crystal; symmetry; case; theory; remark; result; experiment
Rb₂CuVS₄; No. 70; geometry optimized at the r²SCAN+rVV10 level; HSE06 with spin-orbit coupling; -; computed min. direct gap 2.59 eV; -
SrY₂Se₄; No. 62; -; HSE06 hybrid DFT; -; "computed min. direct gap 2.21 eV; computed Eg (with SOC) 2.15 eV"; -
CoAl3O6; R3; -; HSE06 hybrid DFT; -; computed min. direct gap 4.84 eV; -
Ba₃Br₅Cl; No. 15; -; HSE06 hybrid DFT; -; "computed min. direct gap 5.90 eV; computed Eg (with SOC) 5.81 eV"; -
Li2MgCdBi2; P-4m2; -; HSE06 hybrid DFT; -; computed min. direct gap 0.35 eV; -
CsAl(PO4)F; P3; -; HSEsol; -; "computed min. direct gap 6.77 eV; ρ_calc 3.14 g/cm^3; energy relative to competing phases 6 meV/atom"; -
monoclinic germanium phosphide; -; geometry optimized at the r²SCAN+rVV10 level; PBE0; it relaxed far from the starting structure; computed min. direct gap 1.93 eV; band gap = 0.9 eV
HoAgSe2; P212121; -; HSE06 hybrid DFT; 4f levels left out; computed min. direct gap 2.02 eV; -